DFT results

PtTe$_2$Br$_6$ [P$\bar{1}$, #2] by HSE06 → calculated band gap 2.11 eV
La$_3$BiO$_2$S$_4$ [P4/nmm, #129] by r2SCANh → calculated band gap 0.82 eV
strontium titanium oxide Sr$_7$Ti$_2$O$_{11}$ [C2/m, #12] by HSE06 → calculated band gap 4.15 eV
CuPd3 [Pm-3m] by LAK → calculated band gap 0.00 eV
molybdenum boride Mo$_2$B [I4/m, #87], spin polarization neglected by PBE → calculated band gap 0.00 eV; vs experiment: Mo2B (I4/mcm): band gap = 0 eV (a metal, no gap)
yttrium ruthenium telluride Y$_3$Ru$_2$Te$_2$ [R$\bar{3}$m, #166] by r²SCAN → calculated band gap 0.00 eV
sodium niobium oxide NaNbO$_2$ [P6$_3$/mmc, #194] by PBEsol → calculated band gap 1.34 eV
palladium gallium sulfide PdGa$_2$S$_4$ [I4/m, #87] by r²SCAN → calculated band gap 2.05 eV
BiMg$_2$O$_2$(PO$_4$) [Cmcm, #63] by r2SCAN+rVV10 → calculated band gap 4.28 eV
wurtzite ZnSe [P6$_3$mc, #186] by LAK → calculated band gap 2.17 eV; vs experiment: band gap = 2.8 eV (wurtzite)
barium silver sulfide BaAgS$_2$ [C2/m, #12] by HSE06 → calculated band gap 1.70 eV
Nb3F14 [C2/m] by r²SCAN → calculated band gap 1.19 eV
ordered PbSe$_{0.5}$Te$_{0.5}$ [R$\bar{3}$m, #166] by HSE06 → calculated band gap 0.87 eV; vs experiment: PbSe0.5Te0.5 (alloy, Fm-3m): band gap = 0.3 eV (300 K, optical gap)
w-BN [P63mc], at 2.5 GPa by HSE06@PBE → calculated band gap 6.55 eV; vs experiment: BN (hexagonal, P63/mmc) at ambient pressure: band gap = 6.4 eV (approximate)
iron osmium oxide Fe$_3$OsO$_8$ [Cmmm, #65] by r2SCAN+U → calculated band gap 0.33 eV
Ag(BF4)F [I-4] by r²SCAN → calculated band gap 0.93 eV
In2(CH3)4(B12H12) [P-1] by HSE06 → calculated band gap 5.80 eV
PtS2, sheet by LDA → calculated band gap 1.77 eV
tin platinum sulfide SnPtS$_4$, 2D form, uniaxially strained by +2% along a shortest lattice vector by BLYP → calculated band gap 1.27 eV
cubic VFeSb by PBEsol → calculated band gap 0.32 eV
BaBiO$_2$Cl [Cmcm, #63] by G0W0 with spin-orbit coupling → calculated band gap 4.70 eV; vs experiment: band gap = 3.71 eV (powder, UV-vis diffuse reflectance)
B2 RuAl [Pm$\bar{3}$m, #221], under 12 GPa by MS2 → calculated band gap 0.00 eV; vs experiment: RuAl (Pm-3m) at ambient pressure: band gap = 0 eV (metallic, no gap)
rock-salt SrO, under 6 GPa by GW (G0W0@PBE) → calculated band gap 4.87 eV; vs experiment: SrO (Fm-3m) at ambient pressure: band gap = 5.7 eV
KLiSeO4 [Cc] by r²SCAN → calculated band gap 5.00 eV